Experimental results

formula & method & volume of the unit cell [Å³] \\
\hline
SbH14C5N2Cl5 (P212121, Z = 4, 293 K, diffraction) & experiment & 1360 \\
TiS2 (P-3m1, Z = 1, 298 K, powder X-ray diffraction) & experiment & 57 \\
AuPb2 (CuAl2 type, I4/mcm, Z = 4) & experiment & 303 \\
Li3N (P6/mmm, 4 atoms per cell, diffraction) & experiment & 45 \\
Cs3Cr2Cl9 (hexagonal, K3W2Cl9-related, P63/mmc, 28 atoms per cell) & experiment & 809 \\
YbCo2Si2 (I4/mmm, Z = 2, X-ray powder diffraction) & experiment & 144 \\
Ru2B3 (W2B5 type, P63/mmc, Z = 2, arc-melted, X-ray powder diffraction) & experiment & 94 \\
C11H7ClFN3O (P-1, 48 atoms per cell, 180 K, diffraction) & experiment & 523 \\
LaCrGe3 (hexagonal perovskite, P63/mmc, 10 atoms per cell, 5 K, neutron powder diffraction) & experiment & 190 \\
Cr2CoO4 (Fd-3m, 56 atoms per cell, diffraction) & experiment & 579 \\
Ca4MgB4H6C2O18 (C2/m, Z = 2, diffraction) & experiment & 650 \\
La2Mo2O7 (Pnnm, 22 atoms per cell, diffraction) & experiment & 287 \\
PtSn2 (fluorite type, Fm-3m, 12 atoms per cell) & experiment & 265 \\
RbMo6Se7 (R-3, hexagonal axes, Z = 6, diffraction) & experiment & 1940 \\
DyBa2Cu3O6 (tetragonal, P4/mmm, Z = 1, oxygen-deficient) & experiment & 176 \\
CaZn2As2 (P-3m1, Z = 1, diffraction) & experiment & 105 \\
Cs2MnMgF6 (12L elpasolite, Cs2NaCrF6 type, R-3m, hexagonal axes, Z = 6) & experiment & 1000 \\
Hf11Ga10 (I4/mmm, 84 atoms per cell, diffraction) & experiment & 1560 \\
Ba2FeMoO6 (Fm-3m, Z = 4, synchrotron diffraction) & experiment & 525 \\
Bi2MnSr (D023, I4/mmm, 16 atoms per cell) & experiment & 485 \\
Ir2Zr (C15, Fd-3m, Z = 8) & experiment & 398 \\
CsCuO2 (Cmcm, 16 atoms per cell, diffraction) & experiment & 346 \\
ZnH5C2Cl (Pbca, 72 atoms per cell, 140 K, diffraction) & experiment & 827 \\
Ce2NiGa12 (P4/nbm, Z = 2, X-ray powder diffraction) & experiment & 578 \\